Calculated properties

compound & symmetry & case & observed & method & result \\
\hline
tetragonal CdSe$_{2}$Zn & P$\bar{4}$m2 & - & - & r2SCAN and r2SCAN+rVV10 & maximum polar-mode LO frequency ω$_{LO}$ 232 cm-1 \\
PrRu4Sb12 & Im-3 & 121Sb Mössbauer spectrum & - & r²SCAN & Sb IS vs. InSb -0.29 mm/s; Mössbauer quadrupole coupling of antimony 8.36 mm/s; zz component of the Sb electric-field-gradient tensor in its principal axis system -19.1 ×10²¹ V/m²; EFG asymmetry (Sb) 0.42 \\
rhombohedral Hf$_{4}$N$_{5}$Rb & R$\bar{3}$m & - & - & r2SCAN+rVV10 & cell volume per atom 13.2 Å³ per atom \\
tetragonal Ga$_{2}$Ni$_{2}$Zn & P4/mbm & - & - & r²SCAN & orbital-resolved DOS at E$_{F}$ for Ni 3d (eV⁻¹ per Ni atom) 0.25; orbital-resolved DOS at E$_{F}$ for Zn 3d (eV⁻¹ per Zn atom) 0.005; orbital-resolved DOS at E$_{F}$ for Ga 4s (eV⁻¹ per Ga atom) 0.029; orbital-resolved DOS at E$_{F}$ for Ga 4p (eV⁻¹ per Ga atom) 0.17 \\
AgBS2 & P21 & - & - & r²SCAN & mean net atomic charge of Ag from Bader analysis 0.46 e; mean net atomic charge of B from Bader analysis 1.74 e; mean net atomic charge of S from Bader analysis -1.10 e \\
B-site ordered inverse spinel diiron nickel tetraoxide & P4$_{1}$22 & (110)-oriented surface & - & r²SCAN & valence band maximum below the vacuum level 5.10 eV \\
B2 AlPd & - & +3.38% [110]/[001] shear strain & - & MEAM (force field) & lowest zone-center optical phonon frequency (negative if imaginary) 239.1 cm-1 \\
orthorhombic zinc orthoarsenite & Pbam & (100)-oriented surface & - & r²SCAN & surface energy γ 0.63 J m⁻² \\
C11H14Cl2N2Sn & P-1 & - & - & r2SCAN+rVV10 shifted to the HSE06 gap & index of refraction at 589 nm for light polarized 38° from the c-axis 1.66; n (λ = 589 nm, E at 19° to b) 1.89; index of refraction at 28° to the a-axis for a wavelength of 589 nm 2.03 \\
tetragonal HfRh$_{6}$Sb & P4/mmm & point defect Ag$_{\mathrm{Rh}}$ (site 2 of 2), site fraction 1/24 & - & HSE06 & average DOS within approximately ±0.4 eV of the Fermi level 0.471 states/eV per atom \\
monoclinic lanthanum monosilicate & C2/c & - & - & r²SCAN & electron effective mass at 3° from the normal to the ab plane 0.71 m0; effective electron mass at 3° to the a direction 0.97 m0; effective mass of electrons along the crystallographic b axis 1.0 m0 \\
tetragonal AmEuO$_{8}$V$_{2}$ & I$\bar{4}$m2 & - & - & r²SCAN & cell volume per atom 14.1 Å³ per atom \\
trigonal BaCl$_{6}$CsIn & P$\bar{3}$1c & - & - & r2SCAN+rVV10 & zz component of the Cs electric-field-gradient tensor in its principal axis system 1.29 ×10²¹ V/m²; EFG asymmetry (Cs) 0.00; size of the Cs NMR quadrupolar coupling C$_{Q}$ 0.107 MHz; Cs NQR frequency ν$_{NQR}$ (highest line) 0.023 MHz; zz component of the Ba electric-field-gradient tensor in its principal axis system 7.80 ×10²¹ V/m²; EFG asymmetry (Ba) 0.00 \\
MgZn2(AsO4)2 & P21/c & Si on As's site & - & HSE06 & (1−/0) level relative to the valence band maximum 1.39 eV; (1−/0) level's depth below the conduction band minimum 3.50 eV \\
rhombohedral caesium lead fluoride & R3c & - & CsPbF3 (Pm-3m): refractive index 1.599 (powder, at 589 nm, grain immersion) & r²SCAN & clamped-ion dielectric permittivity ε(∞) 2.78; ionic dielectric constant 10.8; refractive index 1.67; double refraction 0.003; below-gap reflectance 0.063; electronic polarizability 9.83 Å³ per formula unit \\
monoclinic antimony dioxide & C2/c & in the BiO$_{2}$ lattice & unstrained SbO2 (Pna21): band gap 3.26 eV (powder, UV-vis absorption at room temperature) & HSE06 & calculated minimum direct band gap 2.844 eV \\
Eu2Co2GeC & Immm & - & - & r²SCAN & number of electrons in occupied 5d states per Eu atom 1.6; number of electrons in occupied 4f states per Eu atom 6.8; centre of gravity of the occupied Eu 4f states with respect to the Fermi energy -0.30 eV; number of electrons in occupied 3d states per Co atom 7.8; centre of gravity of the occupied Co 3d states with respect to the Fermi energy -2.06 eV; number of electrons in occupied 4s states per Ge atom 1.4 \\
Sr2ScF7 & P21/c & - & - & r²SCAN & average QTAIM atomic volume of Sr 15.8 Å3; average QTAIM atomic volume of Sc 8.1 Å3; average QTAIM atomic volume of F 13.8 Å3 \\
monoclinic Ba$_{2}$LaO$_{6}$Sb & C2/m & electrons & - & HSE06 + spin-orbit coupling & maximum power factor divided by relaxation time at 300 K with a Seebeck coefficient magnitude of at least 100 μV/K 6.2 ×10¹⁰ W/(m K² s) \\
TlCu2PdCl8 & P-1 & - & - & r2SCAN+rVV10 & cell volume per atom 23.8 Å³ per atom \\
tetragonal Ca$_{8}$GeP$_{2}$Sn & I4/mmm & 2 GPa & - & LDA & calculated E$_{gap}$ 0.00 eV \\
orthorhombic CdCu$_{2}$GeSe$_{2}$Te$_{2}$ & Fmm2 & point defect Mg$_{\mathrm{Cu}}$ & - & r2SCAN+rVV10 with HSE06 band edges & (0/1+) level relative to the valence band maximum 0.59 eV; (0/1+) level's depth below the conduction band minimum 0.02 eV \\
orthorhombic In$_{9}$La$_{3}$Pd$_{2}$ & Immm & - & - & r²SCAN & bulk modulus B$_{0}$ 65 GPa \\
monoclinic chromium difluoride dioxide & P2$_{1}$/c & - & - & HSE06 & calculated E$_{gap}$ 4.21 eV \\